DFT results

With r²SCAN, we obtain for pyrite platinum diphosphide a d<sub>NN</sub>(P–P) of 2.18 Å and a first-neighbor distance r(Pt–P) of 2.40 Å. With r²SCAN, we obtain for La<sub>3</sub>Cu<sub>2</sub>Sn<sub>2</sub> in #71 a V<sub>zz</sub> at the Cu nucleus of 7.29 ×10²¹ V/m², an asymmetry parameter of the electric field gradient at Cu of 0.13, a magnitude of e²qQ/h at the Cu site of 38.8 MHz, a highest Cu NQR frequency of 19.4 MHz, a V<sub>zz</sub> at the Sn nucleus of -4.85 ×10²¹ V/m² and an asymmetry parameter of the electric field gradient at Sn of 0.47. Calculations on Sr<sub>3</sub>Fe<sub>2</sub>O<sub>5</sub> in #71 with HSE06 yield a highest Fe on-site moment magnitude within atom-centered spheres of 3.41 μ_B. Experiment gives it an ordered moment of 2.76 μB (for Fe, at 1.4 K, by neutron diffraction, on a powder). With r²SCAN+U, we obtain for NaTi<sub>3</sub>F<sub>10</sub> in #43 an average QTAIM atomic volume of Na of 9.2 Å3, an average QTAIM atomic volume of Ti of 8.1 Å3 and an average QTAIM atomic volume of F of 16.6 Å3. Calculations on FeCo<sub>3</sub>Al<sub>2</sub> in #123 with WC yield a formation energy of -0.4 eV per atom. Calculations on SnOF<sub>2</sub> in #4 with r²SCAN yield a Pugh ratio (K/G) of 1.91, a longitudinal acoustic velocity of 5.05 km/s, a shear wave velocity of 2.81 km/s, an average speed of sound of 3.12 km/s, a Θ<sub>D</sub> of 400 K and an amorphous limit of the lattice thermal conductivity of 1.1 W m⁻¹ K⁻¹. Calculations on Hf<sub>2</sub>ScMn<sub>3</sub>Ge<sub>3</sub> in #38 with PET-OMat-S (machine-learned potential) yield a B<sub>0</sub> of 118 GPa. Calculations on GdAuAs2 in Pnma with r²SCAN yield a per-atom electron population of the occupied Gd(5d) states of 2.1, a per-atom electron population of the occupied Gd(4f) states of 7.1, a mean energy of the filled gadolinium 4f states measured from the Fermi level of -5.30 eV, a per-atom electron population of the occupied Au(5d) states of 9.7, a mean energy of the filled gold 5d states measured from the Fermi level of -4.56 eV and a per-atom electron population of the occupied As(4s) states of 1.6. Calculations on the (001) surface of Cu2SnSeS2 in Cmc21 (ending in 2 S over Se) with r²SCAN yield a vacuum work function of 6.0 eV. With EAM (force field), we obtain for hcp aluminium (+1.2% shear strain between [1-100] and [0001]) a lowest optical-branch frequency at the BZ center (negative for an imaginary mode) of 122.3 1/cm. Calculations on LiHg2IO6 in R-3 with r²SCAN yield a m<sub>e</sub>* of 0.31 m₀. Calculations on Y<sub>2</sub>InS in #166 with r²SCAN+rVV10 yield a 400–700 nm absorption cross section per volume of a sphere in water in the small-particle limit of 25 μm²/μm³ and a 700–1350 nm absorption cross section per volume of a sphere in water in the small-particle limit of 5.9 μm²/μm³. Calculations on Mg<sub>2</sub>In<sub>6</sub>Bi in #12 with r²SCAN yield an interband part of Im ε(ω) at a photon energy of 3 eV of 6.0 and an interband part of Im ε(ω) at a photon energy of 5 eV of 1.3. Calculations on Ba<sub>3</sub>InS<sub>4</sub>Cl in #140 with r²SCAN+rVV10 yield an energy above hull (E<sub>hull</sub>) of 0.0 meV/atom, an atomization energy per atom of 4.69 eV per atom and a crystallographic density D<sub>x</sub> of 4.57 g/cc. With r²SCAN, we obtain for SrYGa<sub>3</sub> in #63 a strontium 4d density of states at the Fermi energy per eV per strontium atom of 0.42, an yttrium 4d density of states at the Fermi energy per eV per yttrium atom of 0.83, a gallium 4s density of states at the Fermi energy per eV per gallium atom of 0.008 and a gallium 4p density of states at the Fermi energy per eV per gallium atom of 0.42. With r²SCAN+rVV10 shifted to the HSE06 gap, we obtain for YH2Br in R-3m a computed absorption threshold measured from the band-gap energy of 0.30 eV, a direct absorption onset at α = 10 μm⁻¹ of 2.74 eV, a 589 nm absorption coefficient due to k-conserving transitions of 0.00 per μm and an ideal solar cell efficiency for a 0.5 μm thick absorber with direct absorption only of 7.6 %.